Simulation summary

r2SCAN gives Na12Nb4O15(O2) (space group P1) a hole self-trapping energy of 1.74 eV and a depth of the self-trapped hole's level of 3.27 eV.
PET-OMat-S (machine-learned potential) predicts that GaPSi (space group #8) has a volume of 21 Å³/atom.
r2SCAN+rVV10 predicts that the 119Sn Mössbauer spectrum of Al4SnTe7 (space group Pmn21) has an isomer shift against CaSnO3 or SnO2 (Sn) of 3.35 mm/s, a quadrupole splitting (Sn) of 1.01 mm/s, a field gradient Vzz (Sn) of -11.0 ×10²¹ V/m² and a field gradient's asymmetry (Sn) of 0.80.
r2SCAN predicts that Mg$_{3}$ScZr$_{2}$ (space group #12) has an interband ε2 (0.5 eV) of 92, an interband ε2 (0.75 eV) of 54, an interband ε2 (1 eV) of 46, an interband ε2 (1.25 eV) of 34, an interband ε2 (1.5 eV) of 30 and an interband ε2 (2 eV) of 21.
PBEsol predicts that MoN (molybdenum mononitride) (space group #194) (at p = 1.5 GPa) has a resistivity from phonons at 300 K (in the basal plane) of 10.96 μΩ cm, a resistivity from phonons at 300 K (along c) of 42.47 μΩ cm, an electron-phonon coupling constant λ of 0.628 and an electrons' mean free path at 300 K of 5.515 nm.
r2SCAN predicts that SrPtAs2 (space group Cmcm) has an interband ε2 (0.5 eV) of 40, an interband ε2 (0.75 eV) of 45, an interband ε2 (1 eV) of 25, an interband ε2 (1.25 eV) of 17, an interband ε2 (1.5 eV) of 13 and an interband ε2 (2 eV) of 10.
vdW-DF predicts that H (hydrogen) (space group #205) (at p = 1 GPa) has a volume of 10 Å³/atom.
r2SCAN+rVV10 shifted to the HSE06 gap gives Er$_{2}$LaTe$_{6}$Tl$_{3}$ (space group #12) a refractive index at long wavelengths of 2.97, an electronic permittivity of 8.82, a refractive index at 589 nm of 3.44, a birefringence at long wavelengths of 0.056, a birefringence at 589 nm of 0.054 and an onset of direct absorption at 1 per μm of 2.35 eV.
WC gives L12 CrPt$_{3}$ (space group #221) (+1.5% biaxial strain parallel to (001)) a density of states within about 0.2 eV of the Fermi level of 1.266 states/eV per atom, a mean Fermi velocity of 2.826 10⁵ m/s, a spin polarisation near the Fermi level of 57.13 % and a largest spin moment on one atom of 2.712 μB. When unstrained CrPt3 (Pm-3m) is measured, the ordered moment is 2.88 μB (for Cr, polarized neutron diffraction).
r2SCAN predicts that LaCu4Ga (space group F-43m) has an energy above hull of 83 meV/atom, a cohesive energy of 3.92 eV/atom and a density of 8.13 g/cm³.
r2SCAN+rVV10 predicts that InPdSn$_{2}$ (space group #64) has a shear modulus of 35 GPa and a Young's modulus of 92 GPa.
r2SCAN with HSE06 band edges predicts that Li$_{\mathrm{Hg}}$ in HgS$_{2}$Zn (space group #8) (Wyckoff position 2a at (0, 0, 0), chemical potentials most favourable to the defect) has a formation energy with Fermi level in mid gap of 0.09 eV.